Simulation summary

Q: What does optB88-vdW give for AgInP2Se6 [P-31c, trigonal]?
A: The calculated widest gap near the Fermi level is 0.497 eV and the calculated gap between filled and empty levels is 0.497 eV.

Q: What does DFT-HSE06 give for In3Ga2N5 [Imm2]?
A: The calculated widest gap near the Fermi level is 1.171 eV and the calculated gap between filled and empty levels is 1.171 eV.

Task: estimate the DFT-HSE06 result for FePS [P21/c, monoclinic].
Answer: calculated widest gap near the Fermi level 1.550 eV and calculated gap between filled and empty levels 1.550 eV
In experiments on it, the band gap is 0.25 eV (arsenopyrite type, ceramic, thermal gap, from resistivity above 500 K, resistivity vs temperature).

Task: estimate the rVV10 result for a neutral As vacancy defect (Vac_{As}) in TeAsI [P21/m, monoclinic] (24 atoms/cell).
Answer: calculated widest gap near the Fermi level 0.766 eV and calculated gap between filled and empty levels 0.000 eV

Q: What does DFT-HSE06 give for S replacing F (S_{F}) in LiF2H [R-3m, rhombohedral] (site fraction 1/16)?
A: The calculated widest gap near the Fermi level is 5.468 eV, the calculated gap between filled and empty levels is 0.000 eV, the net spin moment of the cell is 1 μB and the largest spin moment on one atom is 0.562 μB.

Task: estimate the TASK result for P substituting for Te in AgCd2AlTe4 [I-42m] (1 in 16).
Answer: calculated widest gap near the Fermi level 2.173 eV and calculated gap between filled and empty levels 0.000 eV

Q: What does PBEsol+D3 give for Si replacing Al (Si_{Al}) (site 2 of 2) in ordered Ga0.6Al0.4P0.4As0.6 [Cm, monoclinic] (site fraction 1/6)?
A: The calculated widest gap near the Fermi level is 1.328 eV and the calculated gap between filled and empty levels is 0.000 eV.

Q: What does BLYP give for Pb7S2Se3Te2 [P-1, triclinic]?
A: The calculated widest gap near the Fermi level is 0.579 eV and the calculated gap between filled and empty levels is 0.579 eV.

Q: What does DFT-r2SCAN give for As substituting for Se in MgAl2Se4 [I-42m] (1 in 20)?
A: The calculated widest gap near the Fermi level is 1.232 eV and the calculated gap between filled and empty levels is 1.126 eV.

Q: What does RS-DDH give for Se replacing Te (Se_{Te}) in tetradymite Bi2Te2S (site fraction 1/14)?
A: The calculated widest gap near the Fermi level is 0.568 eV and the calculated gap between filled and empty levels is 0.568 eV.
Experimentally, undoped Bi2Te2S (R-3m) has a band gap of 0.22 eV (polycrystal, from the Seebeck coefficient against temperature).

Task: estimate the DFT-HSE06 result for neutral Cd on the Zn site (Cd_{Zn}) (site 1 of 2) in CdHgZnS3 [Pmm2, orthorhombic] (24 atoms/cell).
Answer: calculated widest gap near the Fermi level 1.673 eV and calculated gap between filled and empty levels 1.673 eV

Task: estimate the DFT-HSE06 result for a neutral S-on-Se antisite (site 1 of 7) in Cd6Zn2SSe7 [P3m1] (48-atom cell).
Answer: calculated widest gap near the Fermi level 1.584 eV and calculated gap between filled and empty levels 1.584 eV